DFT results

We ran r²SCAN on Ge1 O24 P6 Ta3 [No. 146] and found that its mean atomic volume is 13.7 Å³/atom. We ran r²SCAN on ordered BaSn0.25Ge0.75O3 [No. 1] (ε_biax = -1% in the (001) plane) and found that its mean atomic volume is 17.2 Å³/atom. When MgAl2P2 [P63/mmc] is calculated with r2SCANh, the mean atomic volume is 19.3 Å³/atom. We ran r²SCAN on ordered Pt4PdZn0.5Hg0.5 [No. 139] and found that its mean atomic volume is 15.4 Å³/atom. We ran r²SCAN on Cu1 Hf1 O6 Y2 [No. 14] and found that its mean atomic volume is 12.1 Å³/atom. We ran r²SCAN on Ti1 Zn15 [No. 187] and found that its mean atomic volume is 14.4 Å³/atom. When Mg14 N9 O12 Ti7 [No. 164] is calculated with GGA-PBEsol, the mean atomic volume is 9.4 Å³/atom. We ran MS1 on Ca2 S3 Sn1 [No. 164] and found that its mean atomic volume is 24.3 Å³/atom. Experimentally, SiS2 (I-42d) at ambient pressure has a volume of 21.34 Å³/atom (diffraction). We ran PET-OMAD-S+D3(BJ) (machine-learned potential) on CdI2-type silicon(IV) sulfide (at 4.5 GPa) and found that its mean atomic volume is 15.5 Å³/atom. We ran PET-OMat-S (machine-learned potential) on Bi2 Fe1 O6 [No. 58] (at 10 GPa) and found that its mean atomic volume is 12.8 Å³/atom. We ran r²SCAN on Ag2 Ba6 Pd1 Pt1 [No. 14] and found that its mean atomic volume is 41.0 Å³/atom. We ran r²SCAN on Br2 Ca1 Cl4 Cs1 In1 [No. 5] and found that its mean atomic volume is 36.9 Å³/atom.